First-principles data

HSE predicts that monoclinic Bi2Te3O10 (space group No. 15) (-0.75% biaxial strain in the (001) plane) has a calculated band-gap energy of 3.96 eV. rev-vdW-DF2 predicts that orthorhombic Nb-Mo compound Nb2Mo (space group No. 63) has a calculated band-gap energy of 0.00 eV. HSE06+D3 gives tetragonal copper scandium telluride CuScTe2 (space group No. 122) a calculated band-gap energy of 1.84 eV. HSE predicts that tetragonal rubidium palladium fluoride Rb2PdF5 (space group No. 123) (+2.4% biaxial strain in the (100) plane) has a calculated band-gap energy of 0.00 eV. r²SCAN predicts that rhombohedral Au2SbTe (space group No. 166) has a calculated band-gap energy of 0.00 eV. HSE predicts that rhombohedral scandium indium sulfide ScInS2 (space group No. 160) (at 1 GPa) has a calculated band-gap energy of 0.80 eV. HSE predicts that tetragonal sodium silver bromide NaAg2Br3 (space group No. 139) has a calculated band-gap energy of 2.44 eV. HSE predicts that monoclinic indium molybdenum oxide InMoO4 (space group No. 15) has a calculated band-gap energy of 1.85 eV. HSE predicts that monoclinic C5H5BBrNO2 (space group No. 14) has a calculated band-gap energy of 4.51 eV. r²SCAN gives orthorhombic niobium molybdenum boride NbMoB3 (space group No. 63) a calculated band-gap energy of 0.00 eV. r²SCAN predicts that hexagonal silver copper oxide AgCuO2 (space group No. 194) has a calculated band-gap energy of 0.21 eV. HSE predicts that a disordered solid solution of La2Sn1.8Zr0.2O7 (space group No. 227) has a calculated band-gap energy of 4.60 eV. r²SCAN gives tetragonal tantalum tungsten silicide TaW4Si10 (space group No. 139) a calculated band-gap energy of 0.00 eV. GGA-PBEsol gives cubic Si4GeC3 (space group No. 215) a calculated band-gap energy of 0.00 eV. r²SCAN predicts that Cr3Rh (space group Pm-3n) has a calculated band-gap energy of 0.00 eV. As measured, Cr3Rh (Pm-3n) has a band gap of 0 eV (A15, a metal, no gap). r²SCAN predicts that monoclinic barium tin niobium oxide BaSnNb2O8 (space group No. 12) has a calculated band-gap energy of 4.73 eV. optB86b-vdW gives rhombohedral cesium gold fluoride CsAuF6 (space group No. 148) a calculated band-gap energy of 2.58 eV. AM05 predicts that orthorhombic Ti-Co-Al compound Ti3Co5Al4 (space group No. 25) (+4.5% biaxial strain in the (010) plane) has a calculated band-gap energy of 0.00 eV. GGA-PBEsol predicts that cubic indium nitride InN (space group No. 216) has a calculated band-gap energy of 0.00 eV. In experiments on it, the band gap is 0.61 eV (zincblende, direct). r²SCAN gives Pd5Pt2Cu4 (space group C2/m) a calculated band-gap energy of 0.00 eV. r²SCAN predicts that stannite-type Cu2HgGeS4 (-1.5% uniaxial strain along [110]) has a calculated band-gap energy of 0.36 eV. Experiment gives unstrained Cu2HgGeS4 (high-temperature orthorhombic, Pmn21) a band gap of 1.6 eV. HSE gives Rb4CdF6 (space group R-3c) a calculated band-gap energy of 6.69 eV. HSE predicts that K2BaSrI6 (space group R3) has a calculated band-gap energy of 5.10 eV. HSE predicts that trigonal magnesium cadmium arsenide Mg2CdAs2 (space group No. 156) has a calculated band-gap energy of 1.00 eV. r²SCAN predicts that tetragonal Pd-Ga-Bi compound Pd5GaBi (space group No. 123) has a calculated band-gap energy of 0.00 eV. HSE predicts that GdGaI (space group P-3m1) has a calculated band-gap energy of 0.00 eV. HSE predicts that monoclinic strontium palladium oxide SrPdO3 (space group No. 12) (-1% biaxial strain in the (010) plane) has a calculated band-gap energy of 3.15 eV. HSE predicts that Cu2C2N2SeS (space group P3m1) has a calculated band-gap energy of 3.06 eV. WC gives hcp La a calculated band-gap energy of 0.00 eV. In the lab, La (fcc, Fm-3m) shows a band gap of 0 eV (a metal, no gap). HSE gives trigonal barium titanium vanadium oxide Ba3Ti2VO8 (space group No. 164) a calculated band-gap energy of 2.96 eV. HSE06+D3 predicts that triclinic Fe2B2O5 (space group No. 2) (remark: D3 may have made this false) has a calculated band-gap energy of 3.51 eV. Measurements on it find a band gap of 3.6 eV (absorption edge from diffuse reflectance). GW (G0W0 from PBE) predicts that orthorhombic gallium aluminum arsenide GaAl2As3 (space group No. 20) (on the lattice of GaAl2P3) has a calculated band-gap energy of 1.65 eV.